First-principles data

## AuPb3 [No. 121]
PBEsol results
formation energy from the elements: -0.05 eV per atom
measured: formation enthalpy = -6.41 kJ/mol (at 298 K, by solution calorimetry in liquid lead)

## Co7Ge3 [No. 12]
r²SCAN results
formation energy from the elements: 0.01 eV per atom

## α-phosphorus sesquisulfide
PBE results
formation energy from the elements: -0.17 eV per atom
measured: formation enthalpy = -224.6 kJ/mol (298 K)

## Co2CrMoTi4 [No. 123]
HSE06 results
remark: doubtful: it includes the strain energy of another functional's geometry
formation energy from the elements: -0.25 eV per atom

## In7La3Pd4 [No. 12]
r²SCAN results
formation energy from the elements: -0.76 eV per atom

## strontianite (SrCO3) [Pnma]
B3LYP results
formation energy from the elements: -2.44 eV per atom
measured: formation enthalpy = -1220.1 kJ/mol (298 K)

## BaCaSe3Zn [No. 63]
PBEsol results
formation energy from the elements: -1.59 eV per atom

## Co2La4Sr [No. 2]
r²SCAN results
formation energy from the elements: 0.05 eV per atom

## CuF7Ni [No. 74]
r²SCAN results
formation energy from the elements: -1.59 eV per atom

## CuPtTeO6 [C2/c]
r²SCAN+U results
formation energy from the elements: -0.90 eV per atom

## Rh2S5Zr [No. 2]
r²SCAN+rVV10 results
formation energy from the elements: -0.94 eV per atom

## CuRbSe3Zr [No. 63]
LDA results
formation energy from the elements: -1.16 eV per atom

## Ca2N2Zn [No. 139]
vdW-DF-cx results
remark: doubtful: it includes the strain energy of another functional's geometry
formation energy from the elements: -0.86 eV per atom
measured: formation enthalpy = -378.9 kJ/mol (powder, high-temperature oxide melt drop solution calorimetry)

## CdCl6RbRu [No. 5]
r²SCAN+rVV10 results
formation energy from the elements: -1.34 eV per atom

## CoIr2NiSc4 [No. 166], periodic 1/1 multilayer
LDA results
remark: doubtful: it includes the strain energy of another functional's geometry
formation energy from the elements: -0.79 eV per atom

## AlIn2Y [No. 123]
SCAN results
remark: doubtful: it includes the strain energy of another functional's geometry
formation energy from the elements: -0.53 eV per atom

## CdHgTe4Zn2 [No. 39], Cm-ordered, unlike-pair fraction 62%
HSE06 results
formation energy from the elements: -0.52 eV per atom

## GaSCl [Pnnm]
HSE06+D3 results
formation energy from the elements: -1.05 eV per atom

## Rh2PtZn8 [Immm]
r²SCAN results
formation energy from the elements: -0.36 eV per atom

## Ag2Au2SeTe [No. 35]
vdW-DF3-opt1 results
formation energy from the elements: 0.02 eV per atom

## AsSbTe3 [No. 12]
r²SCAN+rVV10 results
formation energy from the elements: -0.05 eV per atom

## AgIn4LiSi2Sr2 [No. 38]
r²SCAN+SOC results
formation energy from the elements: -0.37 eV per atom

## CsNbCl6 (cesium hexachloroniobate(V)) [No. 148]
PBEsol results
formation energy from the elements: -1.58 eV per atom

## rock-salt AgCl [Fm-3m]
r²SCAN+D4 results
formation energy from the elements: -0.67 eV per atom
measured: formation enthalpy = -127 kJ/mol, or -0.6581 eV/atom (298.15 K)

## C24H23NO5S [P1]
r²SCAN+rVV10 results
formation energy from the elements: -0.20 eV per atom

## O8Te3Yb [No. 2]
r²SCAN results
formation energy from the elements: -1.56 eV per atom

## CrCu2K2Te4 [No. 12]
r²SCAN+rVV10 results
formation energy from the elements: -0.63 eV per atom

## orthorhombic silver indium selenide
r²SCAN+rVV10 results
formation energy from the elements: -0.50 eV per atom
measured: AgInSe2 (I-42d): formation enthalpy = -241.8 kJ/mol, or -0.6265 eV/atom

## ZrSn2S6 [R-3]
r²SCAN+rVV10+SOC results
remark: doubtful: it includes the strain energy of another functional's geometry
formation energy from the elements: -0.95 eV per atom

## SrMgSi2O6 [C2/c]
r²SCAN results
formation energy from the elements: -3.06 eV per atom

## C16H12O5 [No. 2]
r²SCAN+rVV10 results
formation energy from the elements: -0.25 eV per atom

## Cl6LiScSr [No. 163]
r²SCAN+rVV10 results
formation energy from the elements: -2.55 eV per atom